Computed values

We ran r2SCAN+rVV10 on Rb₂PdBr₄ (P4/mmm, tetragonal) and found that its crystal density is 3.94 g cm⁻³, its ΔE vs. competing phases is -3 meV per atom and its cohesive energy is 3.05 eV/atom.
We ran r²SCAN on K₂NiP₂ (Cmcm, orthorhombic) and found that its crystal density is 2.71 g cm⁻³, its ΔE vs. competing phases is -35 meV per atom and its cohesive energy is 3.21 eV/atom.
We ran GGA-PBE on LaCo₂Ga (Pmma, orthorhombic) and found that its E_f is -0.3 eV/atom.
We ran HSE06, with the vacuum from r2SCAN+rVV10 on the (0001) Rb₂Ca₂Mg₃(CO₃)₆ surface (R3̄, rhombohedral) and found that its surface HSE06 ionization potential is 3.15 eV and its E_vac − E_CBM (HSE06, most stable face) is -3.16 eV.
When Rb₂MgHgF₆ (Fm3̄m, cubic) is calculated with an optimally tuned hybrid with spin-orbit coupling, the calculated electronic band gap is 7.8 eV.
We ran an independent-particle absorption spectrum (r2SCAN, shifted to HSE06's gap) on cubic perovskite AgMgF3 (Pm-3m) and found that its birefringence value (Δn) at λ = 589 nm is 0.000, its refractive index n (λ = 589 nm) is 1.58 and its calculated absorption onset relative to the band gap is 0.95 eV.
When TmMgGa (P6̄2m, hexagonal) is calculated with GGA-PBE (remark: 4f moments left out), the net magnetic moment μ is 0.0 μB per atom.
When Pd₄Tl (I4/m, tetragonal) is calculated with r²SCAN, the E_f is -0.2 eV/atom.
We ran r2SCAN+rVV10, at 0 K, by one route on NaLi2NbSe4 (I-42m) and found that its P_sp is 0.0 μC cm⁻².
We ran PBE+D3(BJ) on a 2D slab of NbSe₂ (two layers, turned 180°, Se over a hollow) and found that its density of states N(E) averaged over approximately E_F ± 0.2 eV is 0.863 states/eV per atom and its interlayer binding energy of the bilayer is 0.612 J/m^2.
When CsRu₂As₂ (I4/mmm, tetragonal) is calculated with r²SCAN, the mean atomic volume is 24 Å^3/atom.
We ran GGA-PBE on Fe substituting for Zn (site 1 of 3) in MgZn3O4 (P3m1) (1 in 12) (remark: doubtful: the moment doesn't fit the electron count, so bands are partly filled on this k-mesh) and found that its total spin magnetic moment of the cell is 4.36 μ_B and its largest on-site spin moment is 3.668 μ_B.
We ran r²SCAN on UIrPtSi₂ (P4/nmm, tetragonal) and found that its crystal density is 13.30 g cm⁻³, its ΔE vs. competing phases is -26 meV per atom, its cohesive energy is 6.52 eV/atom and its Fermi-level density of states is 0.31 per eV per atom.
We ran r²SCAN on cubic KCuF₃ and found that its mean atomic volume is 13 Å^3/atom. In experiments on KCuF3 (I4/mcm), the volume is 13.49 Å³/atom (diffraction).
We ran r²SCAN on CsLaW2O8 (P-3m1) (remark: without LO-TO splitting) and found that its highest Γ-point phonon frequency is 986 cm⁻¹.
We ran r²SCAN on BaLaAgTe3 (Cmcm) and found that its net magnetic moment μ is 0.0 μB per atom.
When FePO₄ (C222₁, orthorhombic) (start: r²SCAN) is calculated with G0W0@r2SCAN, the G0W0 quasiparticle band gap (r2SCAN starting point) is 4.94 eV, the spin-conserving E_g^dir (G0W0/r²SCAN) is 4.94 eV, the energy separation between spin-up and spin-down conduction band edges from one-shot GW on r2SCAN is 0.00 eV and the VBM spin splitting from G0W0 with an r2SCAN starting point is 0.00 eV.
We ran r²SCAN on ferroelectric orthorhombic HfO₂ and found that its calculated smallest direct gap is 5.178 eV. As measured, HfO2 (phase not stated) has a smallest direct gap of 5.9 eV.
When Y₃CdAlS₇ (P6₃, hexagonal) is calculated with PBE0@PBE, the calculated electronic band gap is 4.0 eV.
We ran r2SCAN+rVV10, for the best-conducting or the mean polarisation on SrSnSb₂ (P4/mmm, tetragonal) and found that its lowest plasmon energy (best-conducting or mean polarization) is 13.94 eV.
We ran r²SCAN on RbOCN (P4mm) and found that its mean atomic volume is 19 Å^3/atom.
When stishovite (SiO₂) (+1% uniaxial strain along [110]) is calculated with GLLB-SC, the calculated electronic band gap is 8.5 eV. When unstrained SiO2 (P42/mnm) is measured, the optical gap is 8.75 eV (single crystal, 290 K, optical absorption threshold).
We ran PBE+D3(BJ) on a neutral Ca vacancy in CaCl2 (Fm-3m) (24-atom cell, Cl-rich) and found that its E_form is 1.5 eV.
When NbC (P6₃/mmc, hexagonal) is calculated with r²SCAN, the bulk elastic modulus is 303 GPa. Experiment gives NbC (Fm-3m) a bulk modulus of 320 GPa (298 K, isothermal).
When Na₄Mg₃ZnAs₄ (I4̄2m, tetragonal) is calculated with PET-OMAD-S (machine-learned potential), the bulk elastic modulus is 34 GPa.
When HfW₃Al₂C₂ (P3m1, trigonal) is calculated with PET-OMat-S (machine-learned potential), the frequency of the lowest Γ-point optical mode (negative values denote imaginary frequencies) is 55.35 cm⁻¹.
When Rb₂LiScSb₂ (Ibam, orthorhombic) is calculated with HSE, the calculated minimum direct band gap is 1.53 eV.
We ran r²SCAN on Ba2SrSi (I-4) and found that its mean atomic volume is 41 Å^3/atom.
We ran r²SCAN on NbMo (Pm3̄m, cubic) and found that its E_f is -0.1 eV/atom.
When BiGaO₃ (Cm, monoclinic) is calculated with rev-vdW-DF2, the crystal density is 8.21 g cm⁻³ and the ΔE vs. competing phases is 12 meV per atom.
We ran GGA-PBE on NaCr₂O₄ (C2/m, monoclinic) and found that its site magnetic moment (max.) is 1.95 μ_B, its μ_0M_s is 0.00 T, its absolute DOS spin polarization at E_F is 0.0 % and its magnetic energy difference ΔE = E_other − E_FM (lowest-energy other order) is -20 meV per magnetic atom.
We ran HSE on LuHO (P4/nmm, tetragonal) and found that its E_f is -2.2 eV/atom.